{"compound": "LaRhNiSnAs", "space_group": "P4/nmm", "system": "(100) surface, 6.4 Å film", "method": "PBEsol+DMFT", "electronic heat capacity coefficient γ [mJ/(mol K²)]": 14.480}
{"compound": "ThCr2Si2-type BaCo2As2", "method": "PBEsol+DMFT at 600 K with a fixed double counting", "magnetic ions' share of the states at the poorer edge of the gap by DMFT, taken as 0 if there is no gap or a wide band sets it [%]": 0.00, "electronic heat capacity coefficient by DMFT [mJ/(mol K²)]": 26.35, "measured": "Sommerfeld coefficient = 44.4 mJ/(mol K²) (below 10 K, by relaxation calorimetry, on a single crystal)"}
{"compound": "KGaPH", "space_group": "P3m1", "method": "r²SCAN+rVV10, harmonic", "ratio of the lowest phonon gap's upper edge to its lower (1 if there is no gap) by r2SCAN": 1.26, "zero-point energy by r2SCAN [meV per atom]": 75.2, "vibrational entropy at 298 K by r2SCAN [J/(mol K)]": 102.0}
{"compound": "MoSi2C3", "space_group": "I-4m2", "method": "PET-OMAD-S (machine-learned potential)", "lowest optical phonon at the zone centre (negative if imaginary) [cm⁻¹]": 162.6, "mean linear thermal expansion coefficient at 300 K [10⁻⁶/K]": 2.203, "mean Grüneisen parameter at 300 K": 0.576, "heat capacity at constant pressure at 300 K [J/(mol K)]": 97.02, "entropy at 298.15 K [J/(mol K)]": 88.20}
{"compound": "LuNiAl2", "space_group": "Cmcm", "method": "DFT-r2SCAN", "isochoric heat capacity (50 K) [J/(mol K)]": 20.8, "isochoric heat capacity (100 K) [J/(mol K)]": 51.6, "isochoric heat capacity (200 K) [J/(mol K)]": 81.2, "isochoric heat capacity (298 K) [J/(mol K)]": 90.4, "isochoric heat capacity (600 K) [J/(mol K)]": 97.2, "isochoric heat capacity (1000 K) [J/(mol K)]": 98.8}
{"compound": "3R-NbSe2", "space_group": "R3m", "method": "r²SCAN+rVV10", "vibrational entropy (50 K) [J/(mol K)]": 8.4, "vibrational entropy (100 K) [J/(mol K)]": 30.0, "vibrational entropy (200 K) [J/(mol K)]": 69.0, "vibrational entropy (298 K) [J/(mol K)]": 96.0, "vibrational entropy (600 K) [J/(mol K)]": 146.4, "vibrational entropy (1000 K) [J/(mol K)]": 184.2, "measured": "NbSe2 (P63/mmc): standard entropy = 103.5 J/(mol K) (298.15 K)"}
{"compound": "Ag3Sn", "space_group": "Imm2", "method": "DFT-r2SCAN", "energy above hull [meV/atom]": 61, "cohesive energy [eV/atom]": 2.91, "states at Fermi level [per eV per atom]": 0.27, "unenhanced Sommerfeld coefficient [mJ/(mol K²)]": 2.60, "density [g/cm³]": 9.66, "formation energy with spin-orbit coupling [eV/atom]": 0.064, "measured": "Ag3Sn (Pmmn): density = 9.83 g/cm³ (aged filings), formation enthalpy = -18.76 kJ/mol (298.15 K, solid-state EMF at 327-427 K)"}
{"compound": "Nb2WMo6", "space_group": "C2/m", "method": "DFT-r2SCAN", "energy above hull [meV/atom]": 19, "cohesive energy [eV/atom]": 6.14, "states at Fermi level [per eV per atom]": 0.48, "unenhanced Sommerfeld coefficient [mJ/(mol K²)]": 10.17, "density [g/cm³]": 10.82, "formation energy with spin-orbit coupling [eV/atom]": -0.066}